Calculated properties

crystal	space group	theory	remark	result	observed
barium nickel fluoride	Cmc2_1	LDA	-	spin moment per Ni atom 1.45 μB	ordered moment = 1.96 μB (orthorhombic, for Ni, 4.2 K)
gamma-Ni31Si12	-	r2SCAN	-	spin moment per Ni atom 0.00 μB	-
O'3-NaNiO2	C2/m	revPBE+D3	-	spin moment per Ni atom 0.71 μB	ordered moment = 1 μB (monoclinic Jahn-Teller distorted layered structure, powder, for Ni, neutron diffraction)
nickel(II) sulfate	Cmcm	PBE+D3	D3 may have made this false	spin moment per Ni atom 1.58 μB	ordered moment = 2.1 μB (orthorhombic, for Ni, 4.2 K)
Heusler Ni2MnIn	-	r2SCAN	-	spin moment per Ni atom 0.56 μB; spin moment per Mn atom 3.87 μB	ordered moment = 0.2 μB (for Ni, 50 K, neutron powder diffraction), ordered moment = 3.7 μB (for Mn, 15 K, XMCD)